- Co4PdCu (P-6), -0.8% uniaxial strain along [11-20]: SevenNet-l3i5 (machine-learned potential) volume 11.8 Å³ per atom
- C6H8N2O2 (P21/c), at 1.5 GPa: PET-OMat-S+D3(BJ) (machine-learned potential) volume 7.9 Å³ per atom; vs experimental value: C6H8N2O2 (P21/c) at ambient pressure: volume = 9.13 Å³/atom (100 K, diffraction)